Calculated properties

Task: estimate the HSE06 on a learned potential's paths result for vacancy-mediated Sr self-diffusion in SrSi₂O₅ [Cmce] (ion charge: 2, path: the easiest).
Answer: migration barrier 2.50 eV

Task: estimate the the learned potential PET-MAD (at r2SCAN's structures) result for lanthanum platinum germanide (LaPtGe) [I4₁md].
Answer: formation energy predicted by a machine-learning potential -1.206 eV/atom and pressure predicted by a machine-learning interatomic potential for the DFT-relaxed cell -0.4 GPa

Q: What does r2SCAN+rVV10 give for strontium mercury iodide (Sr₄HgI₈) [Cm]?
A: The E above hull is 63 meV atom⁻¹, the cohesive energy (E_coh) is 3.28 eV/atom, the density is 4.23 g/cm³ and the formation energy with SOC is -1.707 eV/atom.

Q: What does DFT (r2SCAN) give for Ba₂Fe₂As₂N [C2/m]?
A: The electron mass 7° off the ab-plane normal is 0.89 m₀, the effective electron mass in the b direction is 1.8 m₀ and the effective electron mass at 7° to the a direction is 1.9 m₀.

Q: What does DFT (r2SCAN) give for Ti2Pt3Zn2 [R-3m]?
A: The color coordinate L* is 74, the colour parameter a* is 4, the b* coordinate in CIELAB colour space is 0.00 and the chroma (C*_ab) is 4.

Q: What does hybrid DFT (HSE06) give for Ba₃Ho₂Cu₂PtO₁₀ [C2/m] (remark: 4f levels left out)?
A: The calculated band gap is 3.45 eV.

Q: What does DFT (r2SCAN) give for MgHgSi₂P₄ [I-4]?
A: The elastic shear modulus is 41 GPa and the Young's modulus is 106 GPa.

Q: What does hybrid DFT (HSE06) give for manganese fluoride (MnF₄) [Pnma]?
A: The size of the largest magnetic moment inside any manganese atomic sphere is 2.38 μ_B.

Task: estimate the DFT (r2SCAN) result for magnesium silver antimonide (MgAgSb) [F-43m].
Answer: density 5.72 g/cm³, formation energy with respect to competing phases 36 meV atom⁻¹ and cohesive energy (E_coh) 2.62 eV/atom

Q: What does r2SCAN+rVV10 give for Tl3La3HfSe8 [R-3m]?
A: The distance between the nearest hafnium and selenium atoms is 2.71 angstrom, the distance between the nearest lanthanum and selenium atoms is 2.97 angstrom and the distance between the nearest thallium and selenium atoms is 3.28 angstrom.

Task: estimate the DFT (r2SCAN) result for YScPt2 [P21/m].
Answer: hyperbolic spectral bandwidth Δ(ħω) 0.00 eV and interband ε_2 averaged over 800–2500 nm 31

Q: What does DFT (r2SCAN) give for yttrium zirconium silicide (YZrSi) [P4/nmm]?
A: The bare Drude plasma energy is 2.92 eV, the smallest principal value of unscreened ħω_p is 1.80 eV, the ħω of the lowest plasmon is 15.17 eV, the α_s (opaque sample) is 50 %, the luminous transmittance T_lum for a 10 nm thin film is 24 % and the hyperbolic spectral bandwidth Δ(ħω) is 0.00 eV.

Task: estimate the r2SCAN+U result for lithium yttrium iron oxide (LiY₂FeO₆) [R-3].
Answer: effective hole mass parallel to the ab plane 2.7 m₀ and hole effective mass along the c axis 0.69 m₀

Task: estimate the r2SCAN+rVV10 with HSE06 band edges result for a vertical MoTe₂/Mo₀.₅W₀.₅S₂ heterostructure of monolayers (remark: this method failed a lab check: barrier for holes).
Answer: valence-band edge of Mo₀.₅W₀.₅S₂ above that of MoTe₂ -0.924 eV

Task: estimate the DFT (r2SCAN) result for famatinite (Cu₃SbS₄).
Answer: cell volume per atom 19.4 A^3/atom
Experimentally, Cu3SbS4 (I-42m) has a volume of 19.49 Å³/atom (diffraction).

Q: What does DFT (r2SCAN) give for copper gold arsenide (Cu₅Au₆As) [Immm]?
A: The bare Drude plasma energy is 5.01 eV, the smallest principal value of unscreened ħω_p is 4.48 eV, the plasmonic figure of merit −ε′/ε″ at 633 nm is 0.76, the α_s (opaque sample) is 29 %, the luminous transmittance T_lum for a 10 nm thin film is 28 % and the hyperbolic spectral bandwidth Δ(ħω) is 0.00 eV.